Experimental results

composition & method & unit-cell volume \\
\hline
HgAsF7 (P21/c, Z = 4, 150 K, diffraction) & experiment & 536.4 Å³, or 14.90 Å³ per atom \\
TeO2 (Pbca, Z = 8, diffraction) & experiment & 368.7 Å³, or 15.36 Å³ per atom \\
C7H7BrN2O (P21, Z = 2, 150 K, diffraction) & experiment & 391.9 Å³, or 10.89 Å³ per atom \\
C14H18GeI6N2 (Ccc2, 164 atoms per cell, 150 K, diffraction) & experiment & 2419 Å³, or 14.75 Å³ per atom \\
CeCuGa3 (BaNiSn3-type tetragonal, I4mm, 10 atoms per cell, 10 K, neutron powder diffraction) & experiment & 186.8 Å³, or 18.68 Å³ per atom \\
NaH4AuBr4O2 (Pnma, 48 atoms per cell, 293 K, diffraction) & experiment & 910.1 Å³, or 18.96 Å³ per atom \\
ZnS (sphalerite 3C, F-43m, 8 atoms per cell, cubic cell) & experiment & 157.5 Å³, or 19.68 Å³ per atom \\
CuFeO2 (delafossite, R-3m, hexagonal axes, Z = 3) & experiment & 136.2 Å³, or 11.35 Å³ per atom \\